Simulation summary

MACE-MPA-0 (machine-learned potential) run on Sc-Ru-Zn compound ScRuZn₅ (space group P4/mmm, tetragonal), biaxially strained by +2.4% in the (001) plane (remark: doubtful: it relaxed to a cell whose proportions differ from the given one's by over 8%) finished: volume = 17.5 Å3/atom
DFT (r2SCAN) run on neodymium iridium germanide (Nd₃Ir₄Ge₁₃) (space group Pm3̄n, cubic) finished: volume = 18.8 Å3/atom
DFT (r2SCAN) run on gallium silicide (GaSi) (space group P1̄, triclinic) finished: volume = 20.2 Å3/atom
DFT-PBEsol run on ordered Mo₀.₅W₀.₅Se₃ (space group P4mm, tetragonal) finished: volume = 33.0 Å3/atom
DFT (r2SCAN) run on Hf-Sn compound Hf₅Sn₄ (space group P6₃/mcm, hexagonal) finished: volume = 21.6 Å3/atom
DFT (r2SCAN) run on tantalum ruthenium germanide (TaRu₃Ge₂) (space group P4/mmm, tetragonal) finished: volume = 14.3 Å3/atom
DFT (r2SCAN) run on cesium indium oxide (Cs₂In₄O₇) (space group P3̄1m, trigonal) finished: volume = 16.3 Å3/atom
PET-OMAD-S (machine-learned potential) run on Mg-Sc-Cu-Ga compound MgScCu₂Ga₂ (space group P3̄m1, trigonal) finished: volume = 15.7 Å3/atom
hybrid DFT (HSE06) run on Sn3Pb3STe5 (space group Cm), -1.6% biaxial strain in the (001) plane finished: volume = 31.9 Å3/atom
DFT (r2SCAN) run on silver palladium oxide (Ag₂PdO₂) (space group Immm, orthorhombic) finished: volume = 13.6 Å3/atom [experiment: volume 13.56 Å³/atom (diffraction)]
hybrid DFT (HSE06) run on Hf₄SnPN₂ (space group P6̄m2, hexagonal) finished: volume = 15.6 Å3/atom
r2SCAN+U run on garnet-type Mn₃Cr₂Ge₃O₁₂ finished: volume = 10.9 Å3/atom [experiment: volume 10.80 Å³/atom (293 K, diffraction)]
r2SCAN+rVV10 run on WMoTe₃Se (space group P3m1, trigonal) finished: volume = 24.3 Å3/atom
DFT (r2SCAN) run on Ni-Pt compound Ni₂Pt (space group Pm, monoclinic) finished: volume = 12.3 Å3/atom
hybrid DFT (HSE06) run on Mg₂ZnC₃N₆ (space group C2/m, monoclinic) finished: volume = 10.9 Å3/atom
rVV10 run on BaSnS2 (space group P21/c) finished: volume = 29.9 Å3/atom [experiment: volume 28.57 Å³/atom (diffraction)]